We ran r²SCAN on Sr3Nb2O7 in I4/mmm, #139 (remark: metallic, and in good metals electrons carry most of the heat) and found that its bulk over shear modulus is 2.04, its longitudinal sound speed is 6.86 km/s, its transverse sound speed is 3.74 km/s, its mean sound speed is 4.17 km/s, its Debye temperature is 515 K and its minimum lattice thermal conductivity is 1.4 W/(m K).
We ran HISS on molybdenum mononitride in P6_3/mmc, #194 and found that its computed band gap is 0.00 eV. Experiment gives MoN (P63mc) a band gap of 0 eV (a metal, no gap).
We ran WC on LuTeH in P-6m2, #187 and found that its hole mass (harmonic mean over directions) is 0.154 m_e.
We ran DD-RSH-CAM on Tl incorporated on the Pb sublattice (Tl_Pb) in PbAs2O6 in P-31m, #162 and found that its transition level above valence band (+1/0) is 1.43 eV, its transition level below conduction band (+1/0) is 3.53 eV, its transition level above valence band (0/-1) is 2.02 eV and its transition level below conduction band (0/-1) is 2.93 eV.
We ran r2SCAN+rVV10 on RbZnCl3 in Cmc21 and found that its energy above hull is 5 meV/atom, its cohesive energy is 3.11 eV/atom and its density is 3.12 g/cm³.
When a (001) slab of In5Bi2Te in Cm, #8 (top layer In, then Te) is calculated with r2SCAN+rVV10, the work function is 4.02 eV.
When Tl2AgICl4 in P2/m, #10 is calculated with r2SCAN+rVV10, the volume is 27.9 Å³ per atom.
When AuInSb in P3m1, #156 is calculated with r2SCAN+rVV10, the reflectance (450 nm) is 81 %, the reflectance (550 nm) is 78 %, the reflectance (633 nm) is 78 % and the reflectance (650 nm) is 78 %.